DFT results

With HSE06+SOC, we obtain for SrCuInS3 in P21/m, no. 11 a σ/τ in the direction of maximum conductivity at zero doping and T = 900 K of 0.00041 ×10¹⁸ per Ω m s, an undoped σ/τ along the second-best conducting axis at 900 K of 0.00020 ×10¹⁸ per Ω m s and a σ3/τ (undoped, 900 K) of 0.00011 ×10¹⁸ per Ω m s.
Calculations on V_{Sr}^0 in orthorhombic distrontium silicide (site 4c at 0.15 0.25 0.58, Sr-rich) with r2SCAN yield a formation energy of 2.3 eV.
Calculations on SrCa2F7 in C2/m, no. 12 with r2SCAN yield an energy above the ground-state hull of 70 meV per atom, a cohesive energy of the solid of 4.97 eV/atom and a ρ_calc of 3.40 g cm⁻³.
With r2SCAN, we obtain for Ca2Pt3GaSi4 in P-4m2, no. 115 a Si 3p orbital occupancy per atom of 3.0 and a centre of gravity of the occupied Si 3p states with respect to the Fermi energy of -3.92 eV.
Calculations on Li4Mo3O8 in C2 with PBEsol+DMFT at 600 K, paramagnetic yield a DMFT mass enhancement of 1.55, a Sommerfeld coefficient γ per formula unit from DMFT of 21.3 mJ/(mol K²), a largest unscreened (instantaneous) local moment along one axis within DMFT of 1.78 μB, a largest long-lived local moment along one axis in paramagnetic DMFT of 0.63 μB and a calculated energy gap of the paramagnetic state from dynamical mean-field theory of 0.0 eV.
With r2SCAN, we obtain for LiTcGa2 in Fm-3m a net spin moment of 0.0 μ_B/atom.
With r2SCAN, we obtain for Y2Ni7Zn3 in P2/m a bare plasma frequency ωpl of 3.27 eV, a vF,rms of 3.30 ×10⁵ m/s, a ρ0λ product of 16.9 ×10⁻¹⁶ Ω m², a minimum plasma frequency of 3.02 eV, a max. plasma freq. of 3.55 eV and a ρλ along the most favorable axis of 13.7 ×10⁻¹⁶ Ω m².
Calculations on mullite-type Bi2Al4O9 with r2SCAN yield a NN Al–O separation of 1.74 angstrom and a NN Bi–O separation of 2.15 angstrom.
With r2SCAN, we obtain for Ba2TiOS3 in Immm, no. 71 a lowest zone-center optical phonon frequency (negative if imaginary) of -430.1 cm^-1.
With r2SCAN, we obtain for BaIn2O4 in P21/m an rms displacement u_rms of Ba along [100] at T = 298 K of 0.095 angstrom, an RMS atomic displacement (Ba, b axis, 298 K) of 0.086 angstrom, an rms vibrational amplitude of barium in the c direction at 298 K of 0.079 angstrom, an rms displacement u_rms of In along [100] at T = 298 K of 0.063 angstrom, an RMS atomic displacement (In, b axis, 298 K) of 0.071 angstrom and an rms vibrational amplitude of indium in the c direction at 298 K of 0.072 angstrom.
With r2SCAN+rVV10, we obtain for Li2AtBr in P3m1, no. 156 an energy above the ground-state hull of 34 meV per atom, a ρ_calc of 4.24 g cm⁻³ and a SOC-corrected formation energy of -1.345 eV/atom.
With r2SCAN shifted to the HSE06 gap+SOC, we obtain for Cs2Pt in P63/mmc a long-wavelength limit of the optical refractive index n∞ of 2.65, an optical permittivity ε_opt of 7.04, an optical constant n at 589 nm of 3.59, a long-wavelength birefringence of 0.097, an optical birefringence at 589 nm of 0.253 and a lowest photon energy with direct absorption coefficient α_dir ≥ 1 μm⁻¹ of 2.10 eV.
With r2SCAN, we obtain for CdMnCr4S8 in F-43m, no. 216 a net spin moment of 0.5 μ_B/atom.
Calculations on eta-carbide-type Ti4Ni2O with PBE0 yield a lattice parameter along the a axis of 11.278 angstrom. Experiment gives it a = 11.328 Å (diffraction).
With HSE06, we obtain for LiBiIn2O6 in R3, no. 146 a calculated Eg of 2.4 eV.
Calculations on Mg3MnRh3 in R-3m with r2SCAN yield an average volume per atom of 16 Å^3/atom.
Calculations on BiScS2 in P1, no. 1 (at 300 K) with r2SCAN+rVV10 yield a 50% quantile of the κL-weighted phonon frequency distribution for a 100 nm grain size of 97 cm^-1 and a 90% quantile of the κL-weighted phonon frequency distribution for a 100 nm grain size of 185 cm^-1.
With r2SCAN, we obtain for NdY3S6 in P21/m, no. 11 (remark: 4f levels left out) an energy above the ground-state hull of 0.0 meV per atom and a ρ_calc of 4.21 g cm⁻³.
With r2SCAN, we obtain for ScTi4Fe5 in P4/mmm, no. 123 an electric field gradient Vzz at Sc of -1.64 ×10²¹ V/m², an asymmetry parameter of the electric field gradient at Sc of 0.00, a magnitude of e²qQ/h at the Sc site of 8.72 MHz and a frequency of the uppermost Sc NQR line of 1.87 MHz.
Calculations on antimony-121 Mössbauer spectra of half-Heusler NbRuSb in F-43m, no. 216 with r2SCAN yield an isomeric shift of Sb referred to InSb of 2.83 mm/s and a Sb quadrupole coupling constant of 0.00 mm/s.
With r2SCAN, we obtain for a H_{i}-Si_{Zn} pair in zinc oxide a (+3/+1) thermodynamic transition level above the valence band edge of 1.32 eV.
With r2SCAN+rVV10, we obtain for Tl2UBr5Cl in I4mm, no. 107 a net spin moment of 0.0 μ_B/atom.
Calculations on KCaMnBr5 in C2/c, no. 15 with r2SCAN+U+rVV10 yield a NN Mn–Br separation of 2.50 angstrom, a NN Ca–Br separation of 2.78 angstrom and a NN K–Br separation of 3.22 angstrom.
With rVV10, we obtain for V2Sn3S7Se3 in P3m1, no. 156 an average volume per atom of 23 Å^3/atom.
With r2SCAN, we obtain for La2Ir2Pt2P3 in I-4m2, no. 119 a Pt 5d orbital occupancy per atom of 8.8, a centre of gravity of the occupied Pt 5d states with respect to the Fermi energy of -3.99 eV, a P 3p orbital occupancy per atom of 3.5 and a centre of gravity of the occupied P 3p states with respect to the Fermi energy of -5.08 eV.
Calculations on Rb3Sb2I6Cl3 in P-3m1, no. 164 with r2SCAN+rVV10 yield an average volume per atom of 40 Å^3/atom.
Calculations on the (11-24) facet of DyNbB4 in P6/mmm, no. 191 with PBEsol yield a WF of 3.7 eV.
Calculations on electrons in Ba3YB9O18 in P63/m with HSE06+SOC yield a S (900 K, doping 1e+18 cm⁻³) of -544 μV/K, a S (900 K, doping 1e+19 cm⁻³) of -347 μV/K, a S (900 K, doping 1e+20 cm⁻³) of -159 μV/K and a S (900 K, doping 1e+21 cm⁻³) of -29 μV/K.
With HSE06+SOC, we obtain for electrons in Mg3WO6 in R-3 a S (600 K, doping 1e+18 cm⁻³) of -822 μV/K, a S (600 K, doping 1e+19 cm⁻³) of -623 μV/K, a S (600 K, doping 1e+20 cm⁻³) of -425 μV/K and a S (600 K, doping 1e+21 cm⁻³) of -228 μV/K.
With r2SCAN, we obtain for the 193Ir Mössbauer spectrum of MgIrCu in Imma a δIS (Ir, rel. to Ir metal) of 0.91 mm/s.
With r2SCAN, we obtain for LaCu4Ag8 in I4/mmm, no. 139 an average La Bader charge of 1.63 e, an average Cu Bader charge of -0.01 e and an average Ag Bader charge of -0.20 e.
Calculations on Ga2Al2P3Sb in Amm2 with HSE06 yield a calculated Eg of 0.9 eV.